DFT results

trigonal CaAl2Si2O8 in #150, element: Ca
functional: a learned potential, harmonic, at constant volume, on a structure that the potential relaxed and DFT didn't
constant-volume heat capacity CV at 298 K (MLIP, harmonic approximation): 205 J/(mol K)
observed: CaAl2Si2O8 (P-1): heat capacity 211.4 J/(mol K) (298.15 K, evaluated compilation)

orthorhombic Co3OF4 in #44
functional: PET-OMat, harmonic, at constant volume, on a structure that the potential relaxed and DFT didn't
constant-volume heat capacity CV at 298 K (MLIP, harmonic approximation): 171.2 J/(mol K)